Simulation summary

A Vac_Sn⁰ center in In₄SnS₄ [Pa3̄] (Sn-rich) was studied in r2SCAN+rVV10, where its change in total magnetic moment equals 0.0 μ_B.
Within r2SCAN+rVV10, ordered HgI₁.₅Cl₀.₅ [Pmm2] is found to have an effective mass of electrons of 0.23 m0.
BaIn₂ThCl₈ [Pmmm] was studied in r2SCAN + SOC, where its valence-band spin splitting equals 0.00 meV, its valence-band spin-splitting coefficient α equals 0.00 eV Å, its SOC-induced conduction-band spin splitting equals 0.00 meV and its k-linear conduction-band spin-splitting coefficient equals 0.00 eV Å.
FrCoCl₃ [P6₃/mmc] was studied in r2SCAN+U+rVV10, where its formation energy relative to the convex hull equals 0.0 meV per atom, its crystallographic density D_x equals 4.72 g/cc and its ΔE_f with SOC equals -1.589 eV per atom.
Within r2SCAN+rVV10, MgScTiCSn [Pmmm] (+2.25% uniaxial strain along [010]) is found to have a mean atomic volume of 17 Å^3/atom.
K₂NpO₂Cl₄ [C2/m] was studied in r2SCAN+U, where its formation energy relative to the convex hull equals 0.0 meV per atom and its crystallographic density D_x equals 3.61 g/cc.
Ta₃Ru₄Al [Cmmm] was studied in HSE12 (remark: doubtful: the k-mesh, or the interpolation on it, may be too coarse), where its average DOS within approximately ±0.2 eV of the Fermi level equals 0.462 states/eV per atom.
Within r2SCAN + SOC, ScMnRuSi₂ [I4̄m2] is found to have a magnetic anisotropy constant K of 0.86 MJ/m³, a MAE of 0.41 meV per magnetic atom, an anisotropy field B_a of 5.1 T, a magnetic hardness parameter √(K/(μ₀M_s²)) of 2.44, a theoretical limit of the magnetic energy product (BH)_max of 36 kJ/m³ and a spin-only magnetisation of 0.43 T.
Within GGA-PBEsol, SrAgI₆ [P1̄] is found to have a heat of formation of -0.9 eV per atom.
InW₃O₉ [P6mm] was studied in r2SCAN+U, where its unscreened intraband plasma energy equals 3.41 eV, its lowest of the three principal unscreened plasma energies equals 2.62 eV, its lowest volume plasmon energy E_p equals 1.71 eV, its onset of interband transitions equals 2.26 eV, its width of the transparency window above the plasmon equals 0.54 eV and its solar absorptance at zero transmittance equals 66 %.
Within r2SCAN+rVV10, C3H6P2O3 [Pmn21] is found to have a mean atomic volume of 11 Å^3/atom. As measured, it has a volume of 11.12 Å³/atom (173 K, diffraction).
ordered Cs₃CuSiTe₃.₅Se₀.₅ [Pm] was studied in r²SCAN, where its electronic part of the relative permittivity at the r²SCAN level equals 4.50.
Within HSE, Fr₂NiO₂ [I4/mmm] is found to have a largest sphere-integrated Ni moment magnitude of 1.41 μ_B and a largest sphere-integrated O moment magnitude of 0.27 μ_B.
quadruple perovskite GdCu₃Fe₄O₁₂ was studied in r2SCAN+U, where its G equals 103 GPa, its E equals 265 GPa, its Poisson's ratio (μ) equals 0.29, its crystallographic density D_x equals 6.31 g/cc, its bulk modulus equals 210 GPa and its universal anisotropy factor A_U equals 0.00.
Within r2SCAN+U, the BaMoF₆(11̄0) surface [P1̄] (outermost layer F, subsurface F and F) is found to have an outward displacement of the outermost F atoms relative to the slab centre of -0.04 Å.
Within r2SCAN+rVV10 with HSE06 band edges, a Fe_Zn center in ordered Hg₀.₂₅Zn₀.₇₅Se [Pmn2₁] (site 2a at 0 0.83 0.49, in the growth that favours it most) (remark: further charges may be stable) is found to have an E_f(q = +1, E_F = E_VBM) of -0.42 eV, an E_f(q = 0, E_F = E_VBM) of 0.30 eV and an E_f(q = -1, E_F = E_VBM) of 2.31 eV.